Calculated properties

At the PBEsol level, tetragonal lanthanum vanadate (LaVO4) (I41/amd, tetragonal) shows a mean linear thermal expansion coefficient at 300 K of 3.347 10⁻⁶/K, a mean Grüneisen parameter at 300 K of 0.534, a heat capacity at constant pressure at 300 K of 114.00 J/(mol K) and an entropy at 298.15 K of 127.50 J/(mol K). In experiments on LaVO4 (P21/c), the linear thermal expansion coefficient is 9.74 10⁻⁶/K (303 to 1173 K, high-temperature powder XRD).

At the r²SCAN+U+rVV10 level, AgCrCl6 (C2/m, monoclinic) shows an energy above hull of 79 meV/atom, a states at Fermi level of 0.40 per eV per atom, an unenhanced Sommerfeld coefficient of 7.52 mJ/(mol K²) and a density of 3.37 g/cm³.